DFT results

Formula & Symmetry & experiment & Functional & Result \\
\hline
Ca8IrPt2 & Cm & - & DFT-r2SCAN & energy above the hull (EAH) 82 meV atom⁻¹; crystal binding energy relative to isolated atoms 3.70 eV/atom; D(E$_F$) 0.42 per eV per atom; band-structure Sommerfeld coefficient γ$_{band}$ 10.9 mJ/(mol K²); theoretical density 4.61 g/cc; formation energy with SOC -0.477 eV/atom \\
Ba$_4$YSn$_3$O$_{12}$ & Im$\bar{3}$m, #229 & - & DFT-r2SCAN & energy above the hull (EAH) 22 meV atom⁻¹; crystal binding energy relative to isolated atoms 5.42 eV/atom; D(E$_F$) 0.37 per eV per atom; band-structure Sommerfeld coefficient γ$_{band}$ 17.6 mJ/(mol K²); theoretical density 6.62 g/cc; formation energy with SOC -2.612 eV/atom \\
Li$_5$ScSn$_6$ & P2/m, #10 & - & DFT-r2SCAN & energy above the hull (EAH) 15 meV atom⁻¹; crystal binding energy relative to isolated atoms 3.00 eV/atom; D(E$_F$) 0.28 per eV per atom; band-structure Sommerfeld coefficient γ$_{band}$ 8.0 mJ/(mol K²); theoretical density 5.27 g/cc; formation energy with SOC -0.380 eV/atom \\
LaSc$_2$Ir$_2$ & I4/mmm, #139 & - & DFT-r2SCAN & energy above the hull (EAH) 36 meV atom⁻¹; crystal binding energy relative to isolated atoms 6.12 eV/atom; D(E$_F$) 0.59 per eV per atom; band-structure Sommerfeld coefficient γ$_{band}$ 6.95 mJ/(mol K²); theoretical density 9.25 g/cc; formation energy with SOC -0.867 eV/atom \\
La$_5$Zn$_3$ & I4/mcm, #140 & - & DFT-r2SCAN & energy above the hull (EAH) 60 meV atom⁻¹; crystal binding energy relative to isolated atoms 3.21 eV/atom; D(E$_F$) 0.86 per eV per atom; band-structure Sommerfeld coefficient γ$_{band}$ 16.16 mJ/(mol K²); theoretical density 6.46 g/cc \\
Au$_2$ZnGa$_8$ & C2/m, #12 & - & DFT-r2SCAN & energy above the hull (EAH) 122 meV atom⁻¹; crystal binding energy relative to isolated atoms 2.82 eV/atom; D(E$_F$) 0.29 per eV per atom; band-structure Sommerfeld coefficient γ$_{band}$ 7.6 mJ/(mol K²); theoretical density 8.18 g/cc; formation energy with SOC -0.008 eV/atom \\
La$_8$CoRh$_2$Ir & P2/m, #10 & - & DFT-r2SCAN & energy above the hull (EAH) 51 meV atom⁻¹; crystal binding energy relative to isolated atoms 4.97 eV/atom; D(E$_F$) 0.81 per eV per atom; band-structure Sommerfeld coefficient γ$_{band}$ 22.8 mJ/(mol K²); theoretical density 6.66 g/cc; formation energy with SOC -0.447 eV/atom \\
Ca$_2$Ni$_4$GeSb$_3$ & P$\bar{4}$m2, #115 & - & DFT-r2SCAN & energy above the hull (EAH) 43 meV atom⁻¹; crystal binding energy relative to isolated atoms 3.98 eV/atom; D(E$_F$) 0.52 per eV per atom; band-structure Sommerfeld coefficient γ$_{band}$ 12.2 mJ/(mol K²); theoretical density 6.68 g/cc; formation energy with SOC -0.544 eV/atom \\
Cr2TiSe4 & C2/m & - & DFT-r2SCAN & energy above the hull (EAH) 0.0 meV atom⁻¹; crystal binding energy relative to isolated atoms 4.12 eV/atom; D(E$_F$) 0.11 per eV per atom; band-structure Sommerfeld coefficient γ$_{band}$ 1.82 mJ/(mol K²); theoretical density 5.46 g/cc \\
TiNiRuGa & F-43m & - & DFT-r2SCAN & energy above the hull (EAH) 38 meV atom⁻¹; crystal binding energy relative to isolated atoms 5.21 eV/atom; D(E$_F$) 0.52 per eV per atom; band-structure Sommerfeld coefficient γ$_{band}$ 4.96 mJ/(mol K²); theoretical density 8.67 g/cc \\
Ca3Ga4Al7 & C2/m & - & DFT-r2SCAN & energy above the hull (EAH) 35 meV atom⁻¹; crystal binding energy relative to isolated atoms 3.39 eV/atom; D(E$_F$) 0.24 per eV per atom; band-structure Sommerfeld coefficient γ$_{band}$ 8.0 mJ/(mol K²); theoretical density 3.58 g/cc \\
Ag$_2$Te & P2$_1$2$_1$2$_1$, #19 & Ag2Te (P21/c): cohesive energy 2.82 eV per atom (heats of formation), formation enthalpy -37.3 kJ/mol; Ag2Te (hessite, P21/c): density 8.4 g/cm³ (calculated from X-ray cell) & DFT-r2SCAN & energy above the hull (EAH) 8 meV atom⁻¹; crystal binding energy relative to isolated atoms 2.76 eV/atom; D(E$_F$) 0.013 per eV per atom; band-structure Sommerfeld coefficient γ$_{band}$ 0.09 mJ/(mol K²); theoretical density 8.22 g/cc; formation energy with SOC -0.090 eV/atom \\